Simulation summary

| formula | space group | method | result | measured |
|---|---|---|---|---|
| orthorhombic K2SO4 | - | r²SCAN | EFG tensor eigenvalue Vzz for S -0.47 ×10²¹ V/m²; η of the EFG at S 0.47; abs(CQ) for S 0.786 MHz; maximum sulfur nuclear quadrupole resonance (NQR) frequency 0.407 MHz | field gradient asymmetry 0.42 (for S, by solid-state NMR), quadrupole coupling 0.959 MHz (for S, for ³³S, by solid-state NMR) |
| YCo2GeSi | I4mm, no. 107 | r²SCAN | EFG tensor eigenvalue Vzz for Y -2.23 ×10²¹ V/m²; η of the EFG at Y 0.00; EFG tensor eigenvalue Vzz for Co -3.62 ×10²¹ V/m²; η of the EFG at Co 0.27; abs(CQ) for Co 36.8 MHz; maximum cobalt nuclear quadrupole resonance (NQR) frequency 7.82 MHz | - |
| CaYPd5Si2 | P4/mmm, no. 123 | r²SCAN | EFG tensor eigenvalue Vzz for Si 1.00 ×10²¹ V/m²; η of the EFG at Si 0.00 | - |
| Y2Zn3Ga | Pmm2, no. 25 | r²SCAN | EFG tensor eigenvalue Vzz for Ga 7.28 ×10²¹ V/m²; η of the EFG at Ga 0.07; abs(CQ) for Ga 30.1 MHz; maximum gallium nuclear quadrupole resonance (NQR) frequency 15.1 MHz | - |
| double perovskite Ca2FeWO6 | P21/c, no. 14 | r2SCAN+U | EFG tensor eigenvalue Vzz for Ca -2.12 ×10²¹ V/m²; η of the EFG at Ca 0.33; abs(CQ) for Ca 2.09 MHz; maximum calcium nuclear quadrupole resonance (NQR) frequency 0.443 MHz; EFG tensor eigenvalue Vzz for Fe 16.9 ×10²¹ V/m²; η of the EFG at Fe 0.06 | - |
| Mg4Au2Ga | R-3m, no. 166 | r²SCAN | EFG tensor eigenvalue Vzz for Ga 1.30 ×10²¹ V/m²; η of the EFG at Ga 0.00; abs(CQ) for Ga 5.36 MHz; maximum gallium nuclear quadrupole resonance (NQR) frequency 2.68 MHz | - |
| Sr6PdBi2 | P-62m, no. 189 | r2SCAN+rVV10 | EFG tensor eigenvalue Vzz for Pd 7.13 ×10²¹ V/m²; η of the EFG at Pd 0.00; abs(CQ) for Pd 114 MHz; maximum palladium nuclear quadrupole resonance (NQR) frequency 34.1 MHz; EFG tensor eigenvalue Vzz for Bi -1.05 ×10²¹ V/m²; η of the EFG at Bi 0.00 | - |
| Cs3La2BiSe6 | C2/m | r2SCAN+rVV10 | EFG tensor eigenvalue Vzz for La 4.91 ×10²¹ V/m²; η of the EFG at La 0.01; abs(CQ) for La 24.4 MHz; maximum lanthanum nuclear quadrupole resonance (NQR) frequency 5.24 MHz; EFG tensor eigenvalue Vzz for Bi -6.52 ×10²¹ V/m²; η of the EFG at Bi 0.04 | - |
| NaLi2IrCl6 | R3, no. 146 | r²SCAN | EFG tensor eigenvalue Vzz for Na 0.011 ×10²¹ V/m²; η of the EFG at Na 0.00; abs(CQ) for Na 0.027 MHz; maximum sodium nuclear quadrupole resonance (NQR) frequency 0.014 MHz | - |
| CsK2Au3Bi2 | R-3m, no. 166 | r2SCAN+rVV10 | EFG tensor eigenvalue Vzz for Cs -3.54 ×10²¹ V/m²; η of the EFG at Cs 0.00; abs(CQ) for Cs 0.294 MHz; maximum cesium nuclear quadrupole resonance (NQR) frequency 0.063 MHz; EFG tensor eigenvalue Vzz for K 1.93 ×10²¹ V/m²; η of the EFG at K 0.00 | - |
| RhGa2Al | Cmcm, no. 63 | r²SCAN | EFG tensor eigenvalue Vzz for Al -4.23 ×10²¹ V/m²; η of the EFG at Al 0.59; abs(CQ) for Al 15.0 MHz; maximum aluminum nuclear quadrupole resonance (NQR) frequency 4.25 MHz | - |
| CeTcAsN | P4/nmm | r²SCAN | EFG tensor eigenvalue Vzz for Tc 4.18 ×10²¹ V/m²; η of the EFG at Tc 0.00; abs(CQ) for Tc 13.0 MHz; maximum technetium nuclear quadrupole resonance (NQR) frequency 2.17 MHz; EFG tensor eigenvalue Vzz for As -3.96 ×10²¹ V/m²; η of the EFG at As 0.00 | - |
| Cr2CoIr5 | Amm2, no. 38 | r²SCAN | EFG tensor eigenvalue Vzz for Co 1.16 ×10²¹ V/m²; abs(CQ) for Co 11.8 MHz; maximum cobalt nuclear quadrupole resonance (NQR) frequency 2.50 MHz | - |
| La2Pd2Ga | C2/m | r²SCAN | EFG tensor eigenvalue Vzz for Ga 5.07 ×10²¹ V/m²; η of the EFG at Ga 0.07; abs(CQ) for Ga 21.0 MHz; maximum gallium nuclear quadrupole resonance (NQR) frequency 10.5 MHz | - |
| Sr2La2MgRuO8 | P4/mmm, no. 123 | r²SCAN | EFG tensor eigenvalue Vzz for Ru -4.16 ×10²¹ V/m²; η of the EFG at Ru 0.51; abs(CQ) for Ru 46.3 MHz; maximum ruthenium nuclear quadrupole resonance (NQR) frequency 13.3 MHz | - |
| Li2CeFeH8 | P2/m | r²SCAN | EFG tensor eigenvalue Vzz for Li -0.07 ×10²¹ V/m²; η of the EFG at Li 0.98; abs(CQ) for Li 0.068 MHz; maximum lithium nuclear quadrupole resonance (NQR) frequency 0.039 MHz; EFG tensor eigenvalue Vzz for Fe 11.1 ×10²¹ V/m²; η of the EFG at Fe 0.02 | - |